First-principles data

ordered In0.5Ga1.5O3 (Cm) by DFT (r2SCAN) (remark: without LO-TO splitting) => top zone-centre optical mode 769 1/cm
HfMnAl2 (P4/mmm) by DFT (r2SCAN) => computed fundamental gap including spin–orbit effects 0.00 eV
Pnma LaYO3(100) on Ibam SiS2(010) by r²SCAN+rVV10 => W_sep 0.338 J m⁻², shortest distance across the interface 3.02 Å, interface dipole (ID) 0.283 eV
LaY4Bi5 (Immm) by r²SCAN+rVV10 => bare plasma frequency ωpl 1.92 eV, rms band velocity at the Fermi level 6.41 ×10⁵ m/s, ρ0λ product 86.8 ×10⁻¹⁶ Ω m², plasma frequency along the direction where it is lowest 1.92 eV, ωp,max 1.93 eV, best-axis ρλ 86.7 ×10⁻¹⁶ Ω m²
AgGaTe2 (I-42d) by the RPA on the volume (on r²SCAN's orbitals) => equilibrium volume V0 within the random phase approximation (RPA) 30.25 Å^3/atom [measured: volume 29.51 Å³/atom (diffraction)]
SrMgSi (Pnma), valence-band holes by r²SCAN + spin-orbit coupling (remark: The undoped crystal's own electrons and holes change the coefficient by 10 μV/K or more up to 10¹⁸ per cm³ at 300 K, up to 10¹⁹ at 600 K and up to 10²⁰ at 900 K, and the second set's often at heavier doping and lower temperature too. Those values, of which some even have their sign reversed, hang on the gap, and on giving electrons and holes the same relaxation time. r2SCAN usually makes a gap too narrow. HSE06 gives these bands a gap of 0.35 eV) => Seebeck coefficient (1e+18 cm⁻³ doping, 600 K) -39 μV/K, Seebeck coefficient (1e+19 cm⁻³ doping, 600 K) 212 μV/K, Seebeck coefficient (1e+20 cm⁻³ doping, 600 K) 197 μV/K, Seebeck coefficient (1e+21 cm⁻³ doping, 600 K) 70 μV/K
Ta2MoN5 (C2/m) by DFT (r2SCAN) => density ρ 9.01 g/cm^3, signed distance to the hull of all other phases (positive above) 145 meV atom⁻¹, E_coh 6.55 eV per atom, D(EF) 0.14 per eV per atom
Al11O15N (P1) by DFT (r2SCAN) => temperature derivative of the valence band maximum energy at room temperature without thermal expansion 0.38 meV/K, VBM ZPR (fixed lattice) 589 meV, valence band edge shift at room temperature (fixed lattice) 638 meV
ZrNi4P2 (001) surface (P42/mnm), 8.9 Å thick layer by DFT-PBEsol => computed bandgap energy 0.00 eV
Ti2MnFe (Fm-3m) by DFT (r2SCAN) => 11 component of the elastic stiffness tensor in Voigt notation 112 GPa, 12 component of the elastic stiffness tensor in Voigt notation 29.6 GPa, 44 component of the elastic stiffness tensor in Voigt notation 50.5 GPa
FrCsPtH2 (I4mm), (1,1) superlattice by PET-MAD-S 1.6+D3(BJ) (machine-learned potential) => bulk modulus B 15 GPa
RbNiSbF6 (P3) by r²SCAN+U => spontaneous magnetization 0.15 T